Calculated properties

| crystal | space group | system | theory | V/N [A^3/atom] | measured |
|---|---|---|---|---|---|
| InHg<sub>2</sub>CuTe<sub>4</sub> | Cm, no. 8 | +1.2% biaxial strain in the (010) plane | MACE-MPA-0 (machine-learned potential) | 35 | - |
| C2H6OSe | P-1 | - | r2SCAN+rVV10 | 9 | volume = 10.06 Å³/atom (173 K, diffraction) |
| V<sub>4</sub>CAs<sub>3</sub> | P6<sub>3</sub>/mmc, no. 194 | - | r²SCAN | 13 | - |
| Zn<sub>3</sub>Hg<sub>2</sub>MgTe<sub>6</sub> | Pmm2, no. 25 | - | PET-OMAD-S (machine-learned potential) | 31 | - |
| Al<sub>2</sub>In<sub>3</sub>P<sub>3</sub>As<sub>2</sub> | Imm2, no. 44 | - | GFN1-xTB (tight binding) | 25 | - |
| Ti8W2Os7Si2 | I4/mmm | - | r²SCAN | 15 | - |
| tetragonal AuCsCl<sub>3</sub> perovskite | I4/mmm, no. 139 | - | r2SCAN+rVV10 | 29 | volume = 30.49 Å³/atom (diffraction) |
| Au<sub>2</sub>PbGeO<sub>4</sub> | I222, no. 23 | - | r²SCAN | 16 | - |
| GaCd<sub>3</sub>BiO<sub>6</sub> | R3m, no. 160 | - | r²SCAN | 15 | - |
| chalcopyrite copper indium telluride | - | - | r2SCAN+D3(BJ) | 30 | volume = 29.33 Å³/atom (diffraction) |
| Si<sub>4</sub>Ge<sub>3</sub>Sn | Cm, no. 8 | - | r²SCAN | 23 | - |
| Sr2Pd3Ga5 | Ibam | - | r²SCAN | 20 | - |
| Cu<sub>5</sub>Zr<sub>3</sub> | C2, no. 5 | no spin | r²SCAN | 16 | - |
| C40 NbSi2 | P6422 | - | r²SCAN | 15 | volume = 14.60 Å³/atom (diffraction) |
| Hf<sub>3</sub>In<sub>2</sub>N<sub>4</sub> | P-3m1, no. 164 | - | r²SCAN | 14 | - |
| V2Ni | Fmmm | +1% biaxial strain in the (010) plane | r2SCAN-L | 12 | - |
| Ga<sub>3</sub>RhScY<sub>2</sub>Ge<sub>2</sub> | Amm2, no. 38 | - | r²SCAN | 19 | - |
| InAg<sub>3</sub>Ba<sub>3</sub>Te<sub>6</sub> | Cmc2<sub>1</sub>, no. 36 | - | r2SCAN+rVV10 | 33 | - |
| TaAlSe<sub>4</sub> | P2/m, no. 10 | - | r2SCAN+D3(BJ) | 23 | - |
| Pt<sub>4</sub>RhFe | P-1, no. 2 | - | r²SCAN | 15 | - |
| Ir<sub>5</sub>CaSi<sub>3</sub> | Pnma, no. 62 | - | r²SCAN | 15 | - |
| InCu<sub>2</sub>S<sub>3</sub> | Cc, no. 9 | - | r²SCAN | 20 | - |
| Cd<sub>4</sub>S<sub>3</sub>Te | R3m, no. 160 | - | r²SCAN | 28 | - |
| Ga<sub>2</sub>In<sub>3</sub>P<sub>4</sub>Sb | R3m, no. 160 | +1.6% biaxial strain in the (0001) plane | r2SCAN+D4 | 26 | - |
| La2ZnZrO6 | P21/c | - | r2SCAN+rVV10 | 13 | - |
| Mo<sub>4</sub>Si<sub>2</sub>CN | P-3m1, no. 164 | - | PBEsol | 12 | - |
| ZrSiS | P4/nmm | - | r²SCAN | 17 | volume = 16.86 Å³/atom (diffraction) |
| CoRu<sub>5</sub>Ta<sub>4</sub> | C2/m, no. 12 | - | PBEsol | 15 | - |
| CClN | I4mm | - | rVV10 | 22 | CClN (Pmmn): volume = 21.63 Å³/atom (diffraction) |
| Ta<sub>4</sub>Ba<sub>3</sub>O<sub>12</sub> | Im-3m, no. 229 | - | r²SCAN | 14 | - |
| Ti<sub>7</sub>C<sub>2</sub>N<sub>5</sub> | C2/m, no. 12 | at 4 GPa | LDA | 9 | - |
| Al<sub>3</sub>RuLa<sub>2</sub> | P6<sub>3</sub>/mmc, no. 194 | - | r²SCAN | 21 | - |